Ru3ScY2 (Cmmm, orthorhombic) / r²SCAN / g(E_F) 0.68 per eV per atom
Cs2BeSe2 (Cmmm) / r2SCAN+rVV10 / cell volume per atom 35.4 Å³/atom
Al4InLa2Sn3 (Amm2, orthorhombic) / r²SCAN (remark: doubtful: it relaxed to a cell whose proportions differ from the given one's by over 8%) / lowest zone-center optical phonon frequency (negative if imaginary) -53.83 cm⁻¹
CoPd3Pt4 (I4/mmm, tetragonal) / r²SCAN / free-carrier plasma frequency 5.73 eV / r.m.s. Fermi speed 4.67 ×10⁵ m/s / ρ_0λ product 8.27 ×10⁻¹⁶ Ω m² / min. plasma freq. 4.87 eV / ω_p,max 6.12 eV / figure of merit ρλ along the optimal transport axis 7.55 ×10⁻¹⁶ Ω m²
NiS2Se4V2 (C2/m, monoclinic) / r2SCAN+rVV10 / free-carrier plasma frequency 2.10 eV / r.m.s. Fermi speed 3.59 ×10⁵ m/s / ρ_0λ product 43.7 ×10⁻¹⁶ Ω m² / min. plasma freq. 0.62 eV / ω_p,max 3.35 eV / figure of merit ρλ along the optimal transport axis 19.1 ×10⁻¹⁶ Ω m²
CaPbZn (P6_3mc, hexagonal) / r²SCAN / E_form -0.49 eV atom⁻¹
Ba4PtAu2 (C2/m) / r²SCAN / free-carrier plasma frequency 2.05 eV / r.m.s. Fermi speed 3.83 ×10⁵ m/s / ρ_0λ product 46.9 ×10⁻¹⁶ Ω m² / min. plasma freq. 1.84 eV / ω_p,max 2.15 eV / figure of merit ρλ along the optimal transport axis 41.2 ×10⁻¹⁶ Ω m²
Cr5Ga2Ti (P-4m2, tetragonal), 300 K / r²SCAN / median free path ℓ of the phonons that carry heat 22 nm / median heat-carrier speed 2.7 km/s / τ_median of heat-conducting phonons 9.5 ps
InIrTi (C2/m, monoclinic) / r²SCAN / distance between the nearest titanium and iridium atoms 2.49 Å / distance between the nearest iridium and indium atoms 2.76 Å
Li2MnS4Sn (Pna2_1, orthorhombic) / r²SCAN / average spin moment per Mn atom including induced moments 5 μB
Pt7Si2Sr3 (R-3m, rhombohedral) / r²SCAN / distance between the nearest platinum and silicon atoms 2.39 Å / Pt–Pt nearest-neighbor distance 2.80 Å / distance between the nearest strontium and silicon atoms 3.27 Å / distance between the nearest strontium and platinum atoms 3.32 Å
Cd3HgSSeTe2 (Cm, monoclinic) / TPSS / effective mass of electrons 0.04 mₑ
ScMgHf2 (P4mm) / r²SCAN / free-carrier plasma frequency 2.63 eV / r.m.s. Fermi speed 3.02 ×10⁵ m/s / ρ_0λ product 22.6 ×10⁻¹⁶ Ω m² / min. plasma freq. 1.76 eV / ω_p,max 2.98 eV / figure of merit ρλ along the optimal transport axis 17.5 ×10⁻¹⁶ Ω m²
Sm3SbO3 (C2/m) / r²SCAN / Froehlich coupling parameter of the electron polaron 1.86 / polaronic binding energy of a conduction electron 78 meV / electron polaron effective mass 1.8 mₑ / Fröhlich polaron coupling constant for holes 1.30 / polaron binding energy for holes 55 meV / polaronic hole mass 0.49 mₑ
O12Sc6V (R-3, rhombohedral) / r²SCAN / E_form -3.44 eV atom⁻¹
O12P3Sb2 (R-3, rhombohedral) / r²SCAN / width of the fully spin-polarized energy window below the VBM 2.55 eV / spin splitting between the conduction band edges 1.78 eV
MgGeN2 (P3m1) / GGA-PBEsol / calculated smallest valence-to-conduction band gap at the same k-point 0.240 eV; vs observed: MgGeN2 (Pna21): band gap = 4.28 eV (film, optical transmittance)
Hf4S9TeZr (P3m1, trigonal) / rev-vdW-DF2 / cell volume per atom 22.9 Å³/atom
Ba2CCl2N2(001) (C2/m, monoclinic) / r²SCAN / valence band maximum below the vacuum level 5.71 eV
LaMoO4 (C2/c), compare: mixture / RPBE / volume V from the Hammer–Hansen–Nørskov functional (RPBE) 14.99 Å³/atom / ΔE_f (RPBE) -2.493 eV atom⁻¹ / RPBE max. site moment 0.41 μB
AgSnTiZn (P4mm, tetragonal) / DFT-LDA / electronic DOS in a window of about ±0.2 eV centered on the Fermi energy 0.569 states/eV per atom / Fermi-surface average of v_F 3.265 10⁵ m/s
MgRh2Sb (Fm-3m) / r2SCAN+rVV10 / E_form -0.54 eV atom⁻¹
B3CCo4Er4 (Fmmm, orthorhombic) / GGA-PBEsol / E_form -0.06 eV atom⁻¹
BaGa5(11-20) (P6/mmm, hexagonal), 9.1 Å thick / rev-vdW-DF2 / calculated band gap E_g 0.00 eV
MgMnO6V2 (Cm, monoclinic) / r2SCAN+U / K/μ 2.62 / v_l 7.36 km/s / shear sound velocity 3.70 km/s / Debye-averaged speed of sound 4.15 km/s / Debye characteristic temperature 532 K / κ_L,min 1.5 W/(m K)
K2SbCl5 (P21/c) / r2SCAN+rVV10 / cell volume per atom 27.9 Å³/atom
m-hafnium oxide, Y–Al complex (YHf–AlHf) / HSE (remark: the host may rearrange around Al_Hf–Y_Hf(0); the host may rearrange around Al_Hf(+1)) / pairing energy for Al_Hf• + Y_Hf′ → (Al_Hf–Y_Hf)× (energy released on pairing) 1.70 eV
PRuV (P2_1/m, monoclinic) / r²SCAN / distance between the nearest ruthenium and phosphorus atoms 2.27 Å / distance between the nearest vanadium and phosphorus atoms 2.47 Å
C10H13N5OS (C2, monoclinic) / r2SCAN+rVV10 / density of states effective mass for electrons 8.1 mₑ / conduction band effective density of states N_c at 300 K 5.8e+20 cm⁻³ / energy offset of the second conduction band from the first 0.00 eV / effective mass of a hole (m*_h) 35 mₑ / density-of-states mass m_d* for holes 11 mₑ / effective DOS N_v (T = 300 K) 9e+20 cm⁻³
Pd2AuAs (Cmcm) / r²SCAN / g(E_F) 0.27 per eV per atom
Sc2FeAu (P4/mmm) / r2SCAN with spin–orbit coupling / MAE per unit volume 2.76 MJ/m³ / magnetization due to electron spin 0.19 T
Cd4MgSSe4 (R3m, rhombohedral) / vdW-DF2 / calculated band gap E_g 0.37 eV